## Ni3Al (L1_2, Pm-3m, Z = 1)
Measured results
unit cell volume: 45.35 Å³, or 11.34 Å³ per atom

## C14H14B2N2O12Pt (P-1, 45 atoms per cell, 173 K, diffraction)
Measured results
unit cell volume: 451.4 Å³, or 10.03 Å³ per atom

## CoCr2O4 (spinel, Fd-3m, Z = 8, powder, formed by hydrogen reduction of Co-rich spinel, X-ray diffraction)
Measured results
unit cell volume: 578 Å³, or 10.32 Å³ per atom

## CuAu (P4/mmm, Z = 1, X-ray diffraction)
Measured results
unit cell volume: 28.77 Å³, or 14.39 Å³ per atom

## PS (C2/c, Z = 16, diffraction)
Measured results
unit cell volume: 754.3 Å³, or 23.57 Å³ per atom

## K2UF6 (P-62m, Z = 1, diffraction)
Measured results
unit cell volume: 139.4 Å³, or 15.49 Å³ per atom

## Sr3Ir4Ga4 (I-43m, Z = 2, X-ray diffraction of powder and single crystal)
Measured results
unit cell volume: 469.8 Å³, or 21.36 Å³ per atom

## SrVO3 (Pm-3m, Z = 1, diffraction)
Measured results
unit cell volume: 56.62 Å³, or 11.32 Å³ per atom

## CoAsS (Pca21, Z = 4, diffraction)
Measured results
unit cell volume: 174.2 Å³, or 14.51 Å³ per atom

## NbCr2 (C15, Fd-3m, Z = 8)
Measured results
unit cell volume: 341.7 Å³, or 14.24 Å³ per atom

## MoPt2 (Immm, Z = 2, diffraction)
Measured results
unit cell volume: 90.33 Å³, or 15.06 Å³ per atom

## GaSe (β, P63/mmc, Z = 4)
Measured results
unit cell volume: 196.3 Å³, or 24.54 Å³ per atom